DFT results

- PbFCl-type CaBrF (space group P4/nmm, no. 129): r²SCAN V/N 20.7 Å^3/atom
- hcp Y (space group P63/mmc), +0.5% biaxial strain in the (0001) plane: AM05 V/N 31.9 Å^3/atom; vs measured: unstrained Y (P63/mmc): volume 33.79 Å³/atom (diffraction)
- cubic NbC: SCAN V/N 11.4 Å^3/atom; vs measured: volume 11.16 Å³/atom (diffraction)
- rhombohedral Zn2InBO3Br2 (space group R3, no. 146): r²SCAN V/N 23.3 Å^3/atom
- PrInSn2 (space group P4/mmm): r²SCAN V/N 26.9 Å^3/atom
- trigonal ZnMgSe2 (space group P3m1, no. 156): revTPSS V/N 24.5 Å^3/atom
- rock-salt SrO: optB86b-vdW V/N 17.1 Å^3/atom; vs measured: volume 17.18 Å³/atom (diffraction)
- monoclinic NaCsSb2S4 (space group P2/c, no. 13): r2SCAN+rVV10 V/N 29.3 Å^3/atom
- orthorhombic ScHgO2F (space group Pmmm, no. 47): HSE06 V/N 17.5 Å^3/atom
- Cs2CuAuO2 (space group Imm2): r²SCAN V/N 25.8 Å^3/atom
- hexagonal AlPd2Lu (space group P6_3/mmc, no. 194): r²SCAN V/N 18.0 Å^3/atom
- famatinite (Cu3SbS4): r²SCAN V/N 19.4 Å^3/atom; vs measured: volume 19.49 Å³/atom (diffraction)
- orthorhombic BeHF (space group Cmce, no. 64): r2SCAN+rVV10 V/N 10.3 Å^3/atom
- orthorhombic Pd5ScH4 (space group Cmmm, no. 65): r²SCAN V/N 10.3 Å^3/atom
- Ag2BaO2 (space group I41/amd): HSE06 V/N 18.8 Å^3/atom
- cubic LuOF (space group F-43m, no. 216): r2SCAN+rVV10 V/N 12.2 Å^3/atom